alpha-MnSe (Fm-3m): theory against experiment

Volume
- calculated, r2SCAN+U: 20.49 Å³/atom
- calculated, r2SCAN+rVV10: 19.65 Å³/atom
- calculated, DFT-r2SCAN: 19.93 Å³/atom
- calculated, HSE06+D3: 19.18 Å³/atom
- calculated, DFT-HSE06: 20.32 Å³/atom
- calculated, DFT-PBE: 19.66 Å³/atom
- experiment: 20.66 Å³/atom (diffraction)

Band gap
- calculated, r2SCAN+rVV10: 1.45 eV
- calculated, DFT-HSE06: 2.31 eV
- calculated, DFT-r2SCAN: 1.51 eV
- calculated, HSE06+D3: 2.29 eV
- calculated, DFT-PBE: 0.60 eV
- calculated, r2SCAN+U: 1.93 eV
- calculated, GW (G₀W₀@r2SCAN): 2.41 eV
- experiment: 2.5 eV (NaCl type)

Cohesive energy
- calculated, DFT-r2SCAN: 3.78 eV/atom
- calculated, DFT-PBE: 3.63 eV/atom
- calculated, r2SCAN+rVV10: 3.98 eV/atom
- experiment: 697.9 kJ/mol, or 3.617 eV per atom (α, 0 K, mass spectrometry)
- experiment: 680 kJ/mol, or 3.52 eV per atom (heats of formation)

Electronic dielectric constant
- calculated, DFT-HSE06: 8.06
- calculated, r2SCAN and HSE06: 8.06
- calculated, r2SCAN shifted to the HSE06 gap: 7.87
- experiment: 8 (α, between 0.1 and 1.0 eV, infrared reflectivity dispersion analysis)

Formation energy
- calculated, DFT-HSE06: -1.028 eV/atom
- calculated, r2SCAN+rVV10: -0.903 eV/atom
- calculated, r2SCAN+U: -0.917 eV/atom
- calculated, DFT-r2SCAN: -0.9 eV/atom
- calculated, DFT-PBE: -0.364 eV/atom
- experiment: -172 kJ/mol, or -0.889 eV/atom (formation enthalpy)
- experiment: -154.81 kJ/mol, or -0.80224 eV/atom (formation enthalpy)
- experiment: -160 kJ/mol, or -0.85 eV/atom (formation enthalpy, powder, vapour decomposition)

Density
- calculated, DFT-HSE06: 5.47 g/cm³
- calculated, DFT-PBE: 5.66 g/cm³
- calculated, HSE06+D3: 5.8 g/cm³
- calculated, DFT-r2SCAN: 5.58 g/cm³
- calculated, r2SCAN+rVV10: 5.66 g/cm³
- calculated, r2SCAN+U: 5.43 g/cm³
- experiment: 5.45 g/cm³

Static dielectric constant
- calculated, r2SCAN and HSE06: 24.3
- experiment: 22.6 (α, infrared reflectivity dispersion analysis)

Heat capacity at 300 K
- calculated, r2SCAN, quasi-harmonic to first order, at constant pressure, with the electrons' part, if any: 49.6 J/(K mol MnSe)
- calculated, r2SCAN+U, quasi-harmonic to first order, at constant pressure, with the electrons' part, if any: 49.6 J/(K mol MnSe)
- experiment: 51.3 J/(mol K) (heat capacity, 298 K)

Debye temperature
- calculated, DFT-r2SCAN: 331 K
- experiment: 360 K (cubic)